{"formula": "C16H14N4", "sg": "P2_1/c", "xc": "r2SCAN+rVV10", "volume [Å³ per atom]": 9.3}
{"formula": "Ga6AlInAs7Sb", "sg": "Cm", "case": "-1.5% uniaxial strain along [001]", "xc": "GFN1-xTB (tight binding)", "volume [Å³ per atom]": 24.2}
{"formula": "Ba2La3Sn4", "sg": "P2_1/c", "xc": "r²SCAN", "volume [Å³ per atom]": 36.5}
{"formula": "inverse spinel MgIn2S4", "sg": "Imma", "xc": "r2SCAN+D4", "volume [Å³ per atom]": 22.0, "experiment": "MgIn2S4 (Fd-3m): volume 21.80 Å³/atom (diffraction)"}
{"formula": "Ti2Ta", "sg": "Cmcm", "xc": "MACE-MPA-0 (machine-learned potential)", "volume [Å³ per atom]": 17.5}
{"formula": "YMn2B2", "sg": "C2/c", "xc": "r²SCAN", "volume [Å³ per atom]": 13.3}
{"formula": "BiSeCl", "sg": "P6_3mc", "xc": "rVV10", "volume [Å³ per atom]": 30.2}
{"formula": "IrIn2", "sg": "P4/mmm", "xc": "PBEsol", "volume [Å³ per atom]": 20.0}
{"formula": "SrZrNi2As2", "sg": "P-3m1", "xc": "r2SCAN+rVV10", "volume [Å³ per atom]": 18.3}
{"formula": "BaPdAlSi2", "sg": "I4mm", "xc": "LDA", "volume [Å³ per atom]": 19.8}
{"formula": "La5Rh2Ga", "sg": "I4/mcm", "xc": "r²SCAN", "volume [Å³ per atom]": 27.8}
{"formula": "CuSiO3", "sg": "Pmma", "case": "under uniaxial strain of -3% in the [010] direction", "xc": "HSE06+D3(BJ)", "remark": "not the ground state", "volume [Å³ per atom]": 11.0, "experiment": "unstrained CuSiO3 (R-3): volume 15.50 Å³/atom (diffraction)"}
{"formula": "V5MoAl2", "sg": "I4/mmm", "xc": "r²SCAN", "volume [Å³ per atom]": 14.3}
{"formula": "NbSi5C6", "sg": "P3m1", "xc": "MS-PBEl", "volume [Å³ per atom]": 11.1}
{"formula": "Au2CuZn4", "sg": "R-3m", "xc": "PBEsol", "volume [Å³ per atom]": 15.5}
{"formula": "Sc4CSe3", "sg": "Cmmm", "xc": "r2SCAN+D3(BJ)", "volume [Å³ per atom]": 18.1}